When Y5Co2O12 (space group P1) is calculated with r2SCAN+U, the linear pressure coefficient of Eg is -7.3 meV/GPa, the theoretical volumetric deformation potential of the energy gap is 1.20 eV, the theoretical aV (lowest direct gap) is 0.98 eV, the volume dependence of the magnetic moment, ∂ln m/∂ln V is 0.77 and the hydrostatic bulk modulus is 166 GPa.
We ran r2SCAN on Li2TiSiO5 (space group P4/nmm, tetragonal) and found that its linear pressure coefficient of Eg is 18.4 meV/GPa, its theoretical volumetric deformation potential of the energy gap is -1.95 eV, its theoretical aV (lowest direct gap) is -2.59 eV and its hydrostatic bulk modulus is 106 GPa.
When NiS2 (vaesite, Pa-3) is measured, the bulk modulus is 109 GPa (linear P-V fit to 4 GPa, static compression). When NiS2 (space group Pnnm) is calculated with r2SCAN, the linear pressure coefficient of Eg is -29.5 meV/GPa, the theoretical volumetric deformation potential of the energy gap is 2.76 eV, the theoretical aV (lowest direct gap) is 2.23 eV, the volume dependence of the magnetic moment, ∂ln m/∂ln V is 0.43 and the hydrostatic bulk modulus is 93.5 GPa.
We ran r2SCAN on BaAu2F12 (space group P-43m, cubic) and found that its linear pressure coefficient of Eg is -26.8 meV/GPa, its theoretical volumetric deformation potential of the energy gap is 0.56 eV, its theoretical aV (lowest direct gap) is 0.56 eV and its hydrostatic bulk modulus is 21.0 GPa.
When KNaTe (space group Pnma, orthorhombic) is calculated with r2SCAN+rVV10, the linear pressure coefficient of Eg is 166 meV/GPa, the theoretical volumetric deformation potential of the energy gap is -3.31 eV, the theoretical aV (lowest direct gap) is -3.31 eV and the hydrostatic bulk modulus is 19.9 GPa.
We ran r2SCAN+U+rVV10 on NiRe2O8·4H2O (space group P-1) and found that its linear pressure coefficient of Eg is -188 meV/GPa, its theoretical volumetric deformation potential of the energy gap is 3.70 eV, its theoretical aV (lowest direct gap) is 3.48 eV, its volume dependence of the magnetic moment, ∂ln m/∂ln V is -0.02 and its hydrostatic bulk modulus is 19.7 GPa.
When Rb2KInF6 (space group I4/m, tetragonal) is calculated with r2SCAN, the linear pressure coefficient of Eg is 79.1 meV/GPa, the theoretical volumetric deformation potential of the energy gap is -2.92 eV, the theoretical aV (lowest direct gap) is -4.30 eV and the hydrostatic bulk modulus is 36.9 GPa.
When CaTi2O4 (space group Cmcm, orthorhombic) is calculated with r2SCAN+U, the linear pressure coefficient of Eg is -18.8 meV/GPa, the theoretical volumetric deformation potential of the energy gap is 3.32 eV, the theoretical aV (lowest direct gap) is 3.32 eV, the volume dependence of the magnetic moment, ∂ln m/∂ln V is 0.50 and the hydrostatic bulk modulus is 176 GPa.
We ran r2SCAN on Ca4SiP4 (space group P-43n, cubic) and found that its linear pressure coefficient of Eg is -26.3 meV/GPa, its theoretical volumetric deformation potential of the energy gap is 1.61 eV, its theoretical aV (lowest direct gap) is 1.61 eV and its hydrostatic bulk modulus is 61.3 GPa.
Experimentally, MgWO4 (P2/c) has a bulk modulus of 144 GPa (single crystal, high-pressure single-crystal diffraction of Macavei and Schulz). Experimentally, MgWO4 (wolframite, P2/c) has a pressure slope of the gap of 13 meV/GPa (single crystal, direct gap, approximate slope, up to 10 GPa, optical absorption). We ran r2SCAN on MgWO4 (space group C2/c, monoclinic) and found that its linear pressure coefficient of Eg is -16.6 meV/GPa, its theoretical volumetric deformation potential of the energy gap is 1.26 eV, its theoretical aV (lowest direct gap) is 1.31 eV and its hydrostatic bulk modulus is 75.9 GPa.
When Pb4ScTa3O13 (space group R3m) is calculated with r2SCAN, the linear pressure coefficient of Eg is -1.4 meV/GPa, the theoretical volumetric deformation potential of the energy gap is 0.16 eV, the theoretical aV (lowest direct gap) is 1.37 eV and the hydrostatic bulk modulus is 115 GPa.
When C7H14O2Cl2 (space group P1, triclinic) is calculated with r2SCAN+rVV10, the linear pressure coefficient of Eg is -105 meV/GPa, the theoretical volumetric deformation potential of the energy gap is 1.19 eV, the theoretical aV (lowest direct gap) is 0.81 eV and the hydrostatic bulk modulus is 11.4 GPa.
We ran r2SCAN on OsSbTe (space group P2_1/c, monoclinic) and found that its linear pressure coefficient of Eg is 13.1 meV/GPa, its theoretical volumetric deformation potential of the energy gap is -1.72 eV, its theoretical aV (lowest direct gap) is -2.27 eV and its hydrostatic bulk modulus is 131 GPa.
We ran r2SCAN on CuPtPS2 (space group Cmc2_1, orthorhombic) and found that its linear pressure coefficient of Eg is 9.5 meV/GPa, its theoretical volumetric deformation potential of the energy gap is -1.22 eV, its theoretical aV (lowest direct gap) is -2.81 eV and its hydrostatic bulk modulus is 129 GPa.
We ran r2SCAN on NaErSe2 (space group R-3m, rhombohedral) (remark: 4f levels left out) and found that its linear pressure coefficient of Eg is -54.2 meV/GPa, its theoretical volumetric deformation potential of the energy gap is 2.31 eV, its theoretical aV (lowest direct gap) is 1.36 eV and its hydrostatic bulk modulus is 42.7 GPa.